Mg₂Ru₂SnGe (magnesium ruthenium tin germanide) (#99) by r²SCAN -> DOS at EF with SOC 0.35 per eV per atom
Fm-3m Al(100) on Pc Ag2ZnSiO4(010) by r2SCAN+rVV10 with HSE06 band edges (remark: this method failed a lab check: a barrier's change between two metals on one substrate) -> Schottky barrier to the conduction band 0.0544 eV, Schottky barrier to the valence band 2.12 eV
CdO (cadmium oxide) (#160) by GGA-PBEsol -> volume 16.3 Å^3/atom [measured: CdO (Fm-3m): volume 12.94 Å³/atom (diffraction)]
Hf₅Zr₅Sb₆ (hafnium zirconium antimonide) (#38) by r²SCAN -> ρλ along the worst axis 32.7 ×10⁻¹⁶ Ω m², degree of transport spin polarisation -17 %
MgHgCd₂S₄ (magnesium mercury cadmium sulfide) (#121) by DD-RSH-CAM with spin-orbit coupling -> calculated VBM–CBM gap 2.76 eV
intermetallic Rh₃Pt (#65) by HISS -> calculated VBM–CBM gap 0.00 eV
4H-SiC (P63mc), P on C's site next to interstitial H by r²SCAN -> binding energy Eb (> 0 is attractive) for P_C¹⁺ + Hᵢ¹⁺ → (P_C-Hᵢ)²⁺ -0.32 eV, binding energy Eb (> 0 is attractive) for P_C¹⁺ + Hᵢ¹⁻ → (P_C-Hᵢ)⁰ 0.91 eV
Nb4Mo3Re (Pmmm) by r²SCAN -> reflectance at 450 nm 55 %, reflectance at 550 nm 53 %, reflectance at 633 nm 56 %, reflectance at 650 nm 57 %
Ni₂GaS₃ (nickel gallium sulfide) (#9) by r²SCAN -> average C_abs/V of a small sphere in water (λ = 400–700 nm) 12.3 μm² per μm³
NaLiMnI₃Br (#1) by GGA-PBEsol -> volume 37.4 Å^3/atom
Ba₂AlVO₆ (barium aluminum vanadium oxide) (#225) by r²SCAN -> volume 11.9 Å^3/atom
Li₂O₂ (lithium oxide) (#187), at T = 300 K by r²SCAN -> cubic anharmonicity of the forces at classical thermal amplitudes as a percentage of the harmonic term 28, percent of heat-carrying phonon scattering due to four-phonon processes 20, coherence contribution to lattice thermal conductivity in percent 9
a-Si₀.₇₁La₀.₂₉O₁.₁₇₂N₀.₄₅₆ by HSE (remark: a learned potential made the glass) -> calculated band gap Eg including band-tail states 4.599 eV
intermetallic TiCoNi₂ (#123) by WC -> electronic DOS in a window of about ±0.2 eV centered on the Fermi energy 0.754 states/eV per atom, average Fermi velocity 2.100 10⁵ m/s, spin polarization near the Fermi level -58.90 %, maximum local spin moment 0.573 μ_B
HgInTeI (P3m1), -0.8% biaxial strain in the (0001) plane by optB88-vdW -> volume 37.0 Å^3/atom
hexagonal GaN, defect pair of a vacancy on the Ga sublattice and a Mn-on-Ga substitution (V_Ga–Mn_Ga) by HSE -> (2+/1+) charge transition level above the VBM 0.52 eV, (2+/1+) charge transition level below the CBM 2.68 eV, (1+/0) charge transition level above the VBM 0.99 eV, (1+/0) charge transition level below the CBM 2.20 eV, (0/1-) charge transition level above the VBM 1.42 eV, (0/1-) charge transition level below the CBM 1.78 eV
U₃O₈(OH)₂ (#2) by r²SCAN -> vibrational contribution to the free energy at 50 K 93 meV per atom, vibrational contribution to the free energy at 100 K 90 meV per atom, vibrational contribution to the free energy at 200 K 79 meV per atom, vibrational contribution to the free energy at 298 K 61 meV per atom, vibrational contribution to the free energy at 600 K -30 meV per atom, vibrational contribution to the free energy at 1000 K -202 meV per atom
C₁₀H₂₈Cl₄N₄O₄ (#2) by r2SCAN+rVV10 -> ΔE_hull 315 meV per atom, cohesion energy 3.87 eV per atom, calculated density 1.47 g/cm³
Sc₄C₃ (scandium carbide) (#220), Dy-on-Sc substitution (Dy_Sc), in the growth regime where the defect forms most readily by r2SCAN with HSE06 band edges -> defect formation enthalpy with the Fermi energy at midgap 0.42 eV
Mg₂SeTe (#123), (110) surface, 11.4-Å-thick slab by r²SCAN -> E_vac − E_CBM 3.73 eV
cubic antiperovskite Ca₃NBi, pressurized to 2 GPa by GGA-PBEsol -> minimum optical phonon frequency ω_min at the Γ point (imaginary modes negative) 102.2 cm^-1, κl,avg (300 K) 5.687 W/mK, orientation-averaged phonon thermal conductivity at 300 K for isotopically pure material 5.776 W/mK
ZnGa2TeSe3 (P1) by r2SCAN+rVV10 -> first-order pressure coefficient of the electronic gap 66.2 meV/GPa, calculated hydrostatic deformation potential of the gap (dE_g/dlnV) -2.92 eV, calculated V(∂Eg^dir/∂V) -2.92 eV, bulk modulus under hydrostatic loading 44.1 GPa
RaPb3Cl8 (Pm-3m) by r2SCAN+rVV10 -> volume 29.7 Å^3/atom
BaZn₂AlGe (barium zinc aluminum germanide) (#44) by r²SCAN -> G 40.3 GPa, tensile modulus 97.7 GPa, negative ratio of transverse to axial strain 0.21, calculated density 5.60 g/cm³, bulk modulus under hydrostatic loading 56.2 GPa, universal elastic anisotropy index 0.39